crystal & symmetry & system & experimental value & functional & remark & result \\
\hline
Cu$_{2}$HgSiTeS$_{3}$ & Cm & gap: own, wavelength: 589, thickness: 500 & - & r²SCAN with independent particles and r²SCANh's gap & - & variation of the optical absorption onset with polarisation 0.19 eV; α at λ = 589 nm 7.71 per μm; maximum theoretical power conversion efficiency (PCE) of a solar absorber layer 500 nm thick 28.9 %; IPA optical dielectric constant 8.43 \\
Mg$_{3}$Au & P6$_{3}$/mmc & - & - & r2SCAN & - & dω_max/dP 7.2 cm-1/GPa; −d ln ω$_{max}$/d ln V 1.56; lowest mode Grüneisen constant from 50 cm-1 upwards 0.2; bulk modulus 64 GPa \\
Sc$_{13}$Ni$_{2}$ & P$\bar{1}$ & - & - & r2SCAN & - & magnetic moment per atom 0.00 μB/atom \\
WPt9In2 & P4/mmm & - & - & r2SCAN & - & 5d-projected local density of states at the Fermi level per eV per tungsten atom 1.18; 5d-projected local density of states at the Fermi level per eV per platinum atom 0.36; 5s-projected local density of states at the Fermi level per eV per indium atom 0.016; 5p-projected local density of states at the Fermi level per eV per indium atom 0.095 \\
rhombohedral Al$_{2}$O$_{3}$ (01$\bar{1}$2)/Cs$_{2}$P$_{3}$ (001) heterojunction & - & - & - & r²SCAN+rVV10 with HSE06 band edges & - & valence-band edge of Al$_{2}$O$_{3}$ above that of Cs$_{2}$P$_{3}$ -6.24 eV; conduction-band edge of Al$_{2}$O$_{3}$ above that of Cs$_{2}$P$_{3}$ 0.57 eV \\
BeMgHgSe$_{3}$ & Cm & - & - & TM & doubtful: it includes the strain energy of another functional's geometry & formation energy from the elements -0.68 eV per atom \\
rock-salt PbTe & Fm-3m & - & volume = 33.36 Å³/atom (120 K, diffraction) & PBEsol & - & V/N 33.4 Å3/atom \\
junction between In$_{0.125}$Al$_{0.6875}$Ga$_{0.1875}$As$_{0.5625}$P$_{0.4375}$ and InAlP (43.75% In), pseudomorphic on GaAs(001) & - & - & - & HSE06 + spin-orbit coupling & - & valence-band edge of In$_{0.125}$Al$_{0.6875}$Ga$_{0.1875}$As$_{0.5625}$P$_{0.4375}$ above that of In$_{0.4375}$Al$_{0.5625}$P 0.255 eV; calculated band gap of In$_{0.125}$Al$_{0.6875}$Ga$_{0.1875}$As$_{0.5625}$P$_{0.4375}$ 1.980 eV; calculated band gap of In$_{0.4375}$Al$_{0.5625}$P 2.177 eV \\
monoclinic HfO2 & P21/c & Ba on Hf's site next to Sn on Hf's site & - & HSE06 & the host may rearrange around Ba_Hf–Sn_Hf(+1); a lower state of Ba_Hf–Sn_Hf(+1) may be missing; the host may rearrange around Ba_Hf–Sn_Hf(0) & trap level E$_{t}$ − E$_{v}$ (+1/0) 0.69 eV; donor ionization energy (+1/0) 5.00 eV \\
CoHfCl$_{6}$ & C2/c & - & - & r²SCAN+U+rVV10 & - & Co–Cl nearest-neighbor distance 2.45 angstrom; Hf–Cl nearest-neighbor distance 2.45 angstrom \\
NaCdVCl$_{6}$ & P$\bar{3}$1c & - & - & r²SCAN+U+rVV10 & - & electron mass m* in the basal (ab) plane 9.3 m_e; electron effective mass along [001] 14 m_e \\
InRhO$_{3}$ perovskite & - & electrons & - & r²SCAN + spin-orbit coupling & The undoped crystal's own electrons and holes change the coefficient by 10 μV/K or more up to 10¹⁹ per cm³ at 900 K, and the second set's often at heavier doping and lower temperature too. Those values hang on the gap, and on giving electrons and holes the same relaxation time. r2SCAN usually makes a gap too narrow. HSE06 gives these bands a gap of 2.17 eV & maximum power factor per unit relaxation time (PF/τ) at 300 K 22 ×10¹⁰ W/(m K² s); maximum power factor per unit relaxation time (PF/τ) at 600 K 48 ×10¹⁰ W/(m K² s); maximum power factor per unit relaxation time (PF/τ) at 900 K 68 ×10¹⁰ W/(m K² s) \\
MgBeS$_{2}$ & Cm & - & - & r2SCAN & - & phonon cutoff frequency 601 cm-1; maximum longitudinal phonon frequency at the Gamma point 601 cm-1; DOS-weighted average phonon frequency ω$_{av}$ 313 cm-1; θ$_{D}$ (from mean phonon frequency) 601 K; zero-point energy 58.2 meV/atom \\
GdCr$_{3}$(BO$_{3}$)$_{4}$ & R32 & - & - & r²SCAN+U & - & magnetic moment per atom 0.80 μB/atom \\
Ta$_{4}$CTe$_{8}$ & Pbam & - & - & r²SCAN+rVV10 & - & Ta–C nearest-neighbor distance 2.14 angstrom; Ta–Te nearest-neighbor distance 2.73 angstrom; nearest-neighbour spacing d(Te–Te) 2.80 angstrom \\
Ca$_{6}$AgIn$_{2}$ & P$\bar{3}$m1 & - & - & r2SCAN & - & maximum ρλ over the transport axes 116 ×10⁻¹⁶ Ω m²; degree of spin polarization of the current 19 % \\